Calculated properties

| compound | space group | case | method | remark | result | measured |
|---|---|---|---|---|---|---|
| Fe2N | P-31m | - | PBEsol | - | near-Fermi-level density of states (DOS, window half-width ≈ 0.2 eV) 1.052 states/eV per atom; spin polarisation in the vicinity of the Fermi level -51.32 %; maximum local spin moment 1.367 Bohr magnetons | Fe2N (Pbcn): ordered moment 0.06 μB (for Fe, average moment per Fe) |
| As₂Te₂Se | No. 71 | - | r2SCAN+SOC | - | near-Fermi-level density of states (DOS, window half-width ≈ 0.2 eV) 0.452 states/eV per atom | - |
| Hf4AuGeN2 | P-6m2 | - | r2SCAN | - | near-Fermi-level density of states (DOS, window half-width ≈ 0.2 eV) 0.336 states/eV per atom | - |
| TiCo2Pt | P4/mmm | -2.25% biaxial strain in the (001) plane | r2SCAN | doubtful | near-Fermi-level density of states (DOS, window half-width ≈ 0.2 eV) 0.473 states/eV per atom; Fermi-surface average of v_F 3.250 10⁵ m/s; spin polarisation in the vicinity of the Fermi level -88.99 %; maximum local spin moment 1.422 Bohr magnetons; strain energy E_s 15.34 meV/atom; mean in-plane normal stress in the tension-positive convention -8.720 GPa | - |
| FeIr₂ intermetallic | No. 12 | (100)-oriented surface, 9.3 Å film | r2SCAN | not the ground state | near-Fermi-level density of states (DOS, window half-width ≈ 0.2 eV) 0.989 states/eV per atom; spin polarisation in the vicinity of the Fermi level -2.09 %; maximum local spin moment 3.206 Bohr magnetons | - |
| ZrCo₂Si₂ (zirconium cobalt silicide) | No. 139 | - | HSE06 | - | near-Fermi-level density of states (DOS, window half-width ≈ 0.2 eV) 0.294 states/eV per atom | - |
| V₄WIr₅ intermetallic | No. 123 | - | HISS | - | near-Fermi-level density of states (DOS, window half-width ≈ 0.2 eV) 0.660 states/eV per atom | - |
| Ni₃Cu₇ intermetallic | No. 12 | - | r2SCAN+rVV10 | - | near-Fermi-level density of states (DOS, window half-width ≈ 0.2 eV) 0.578 states/eV per atom | - |
| ZrNb2Mo | P4/mmm | - | PBEsol | - | near-Fermi-level density of states (DOS, window half-width ≈ 0.2 eV) 1.184 states/eV per atom; Fermi-surface average of v_F 4.354 10⁵ m/s; Hill shear modulus 51.22 GPa; polycrystalline Young's modulus (Hill) 139.0 GPa; C11 285.9 GPa; C12 113.8 GPa | - |
| NiPt₂Cu₄ intermetallic | No. 160 | - | optPBE-vdW | - | near-Fermi-level density of states (DOS, window half-width ≈ 0.2 eV) 0.751 states/eV per atom; spin polarisation in the vicinity of the Fermi level -37.51 %; maximum local spin moment 0.541 Bohr magnetons | - |
| α-Sn | Fd-3m | +1.6% uniaxial strain along [001] | PBEsol | - | near-Fermi-level density of states (DOS, window half-width ≈ 0.2 eV) 0.073 states/eV per atom; strain energy E_s 0.896 meV/atom; tension-positive uniaxial stress 0.621 GPa | - |
| Ti₂WP₂ (titanium tungsten phosphide) | No. 127 | - | HSE06 | - | near-Fermi-level density of states (DOS, window half-width ≈ 0.2 eV) 0.372 states/eV per atom; Hill shear modulus 120.6 GPa; polycrystalline Young's modulus (Hill) 301.7 GPa; C11 367.6 GPa; C12 105.6 GPa; C13 139.0 GPa | - |
| RuPt intermetallic | No. 187 | (112̄0)-oriented surface, 4.1 Å film | LDA | - | near-Fermi-level density of states (DOS, window half-width ≈ 0.2 eV) 1.823 states/eV per atom | - |
| Rh₇Ni₂ intermetallic | No. 162 | (0001)-oriented surface, 12.8 Å film | r2SCAN | - | near-Fermi-level density of states (DOS, window half-width ≈ 0.2 eV) 1.178 states/eV per atom; spin polarisation in the vicinity of the Fermi level -8.65 %; maximum local spin moment 1.081 Bohr magnetons | - |
| Zn4CuSi | P4/mmm | - | r2SCAN | - | near-Fermi-level density of states (DOS, window half-width ≈ 0.2 eV) 0.248 states/eV per atom; Drude plasma energy ħω_p averaged over directions 7.456 eV; Drude ħω_p (ab-plane component) 7.505 eV; ω_p ∥ c 7.356 eV; directionally averaged resistivity–mean free path product 10.76 10⁻¹⁶ Ω m²; ab-plane ρ × λ 10.72 10⁻¹⁶ Ω m² | - |
| TiCuAl₂ intermetallic | No. 123 | - | TPSS | - | near-Fermi-level density of states (DOS, window half-width ≈ 0.2 eV) 0.519 states/eV per atom; Fermi-surface average of v_F 4.224 10⁵ m/s | - |
| NaCu2LaP2 | P-3m1 | - | TM | - | near-Fermi-level density of states (DOS, window half-width ≈ 0.2 eV) 0.140 states/eV per atom | - |
| MnRh₂Al₃ intermetallic | No. 123 | +1% biaxial strain in the (110) plane | TPSS | - | near-Fermi-level density of states (DOS, window half-width ≈ 0.2 eV) 0.310 states/eV per atom; spin polarisation in the vicinity of the Fermi level 0.32 %; maximum local spin moment 2.427 Bohr magnetons | - |
| Ti₂Co₃Ni₂Al₃ intermetallic | No. 99 | on the lattice of Ti2Ru3Ni2Al3 | MN15-L | doubtful | near-Fermi-level density of states (DOS, window half-width ≈ 0.2 eV) 0.483 states/eV per atom; spin polarisation in the vicinity of the Fermi level 19.74 %; maximum local spin moment 1.878 Bohr magnetons | - |
| TiGe (titanium germanide) | No. 198 | on the lattice of CrGe | PBEsol | - | near-Fermi-level density of states (DOS, window half-width ≈ 0.2 eV) 0.760 states/eV per atom | - |
| Hf₆Si₂P (101̄0) | No. 189 | 18.6 Å film | r2SCAN | - | near-Fermi-level density of states (DOS, window half-width ≈ 0.2 eV) 0.501 states/eV per atom | - |
| ordered Mg₀.₅Hg₀.₅Se | No. 187 | - | PBEsol | - | near-Fermi-level density of states (DOS, window half-width ≈ 0.2 eV) 0.103 states/eV per atom; Hill shear modulus 12.75 GPa; polycrystalline Young's modulus (Hill) 35.42 GPa; C11 76.11 GPa; C12 59.72 GPa; C13 37.00 GPa | - |
| Ni₅GaAs (nickel gallium arsenide) | No. 123 | - | BEEF-vdW | - | near-Fermi-level density of states (DOS, window half-width ≈ 0.2 eV) 0.245 states/eV per atom | - |
| MgZnSi | P-62m | - | WC | - | near-Fermi-level density of states (DOS, window half-width ≈ 0.2 eV) 0.278 states/eV per atom | - |